Computed values

crystal, symmetry, case, theory, remark, result, measured
C10H8Br2CdN2, #50, -, r2SCAN+rVV10, -, Bader volume averaged over N sites 14.0 Å³; Bader volume averaged over H sites 6.2 Å³; Bader volume averaged over Cd sites 16.0 Å³; Bader volume averaged over C sites 11.1 Å³; Bader volume averaged over Br sites 36.7 Å³, -
Cd4MgBeSe5Te, Cm, -, r²SCAN, -, lowest zone-center optical phonon frequency (negative if imaginary) 33.17 1/cm, -
Mg8PtIn2, Immm, -, r²SCAN, -, real part ε_1 of the complex permittivity for 633 nm light -16; imaginary part of the dielectric function at 633 nm 36, -
Co3Y, #166, +1.6% uniaxial strain along [0001], MACE-MPA-0 (machine-learned potential), -, mean atomic volume 15 Å³/atom, unstrained Co3Y (R-3m): volume = 14.77 Å³/atom (diffraction)
Ta2W2Ir, I4/mmm, -, vdW-DF3-opt2, -, formation energy from the elements -0.2 eV per atom, -
Ti2Ni-type PdMg2, -, -, r²SCAN, -, D_calc 4.77 g cm⁻³; energy relative to the most stable decomposition products -4 meV atom⁻¹; E_coh 3.04 eV per atom; DOS at the Fermi level 0.37 per eV per atom, -
CdLiKTe2, #156, -, r²SCAN, -, orientationally averaged effective hole mass (harmonic average) 0.497 mₑ, -
Mo2PtS3Se3, #156, -, r2SCAN+rVV10, without LO-TO splitting, highest optical phonon frequency at Γ 355 1/cm, -
La4Si2O7Se3, I41/amd, "O vacancy, site 16h at 0 0.03 0.17", HSE, further charges may be stable, (+2/0) level relative to the valence band maximum 1.45 eV; (+2/0) level's depth below the conduction band minimum 1.87 eV, -
ZrSrSi2O7, #5, -, r²SCAN, -, size of the Zr NMR quadrupolar coupling C_Q 27.2 MHz; max. NQR freq. (Zr) 7.90 MHz; electric field gradient (EFG) V_zz at silicon nuclei 2.33 ×10²¹ V/m²; η_Q(Si) 0.98, -
ZnCo2MnN, #123, -, r²SCAN, "metallic, and in good metals electrons carry most of the heat", bulk/shear modulus ratio 2.04; longitudinal wave velocity 6.20 km s⁻¹; shear sound velocity 3.37 km s⁻¹; Debye sound velocity v_D 3.76 km s⁻¹; T_D 505 K; minimum lattice thermal conductivity κ_min 1.5 W m-1 K-1, -
Ag2HgTeBr2, Cmc21, -, r²SCAN, -, mean atomic volume 31 Å³/atom, -
Sc2(CN2)3, R-3c, interstitial H, HSE, -, (+1/-1) level relative to the valence band maximum 2.94 eV; (+1/-1) level's depth below the conduction band minimum 1.73 eV, -
GaIn3Sc12, #123, -, r²SCAN, -, saturation magnetization 0.24 T; spin polarization P at the Fermi energy 71 %, -
rocksalt thorium monoantimonide, -, -, "Meep, on r2SCAN+rVV10", -, dense-line contrast of the mask 90.2 %; best focus (BF) difference between two pitches on the photomask 12.2 nm, -
PdIr2Zr, #123, "neutral V_Pd, 32-atom cell", r2SCAN+SOC, -, electronic DOS in a window of about ±0.4 eV centered on the Fermi energy 0.706 states/eV per atom, -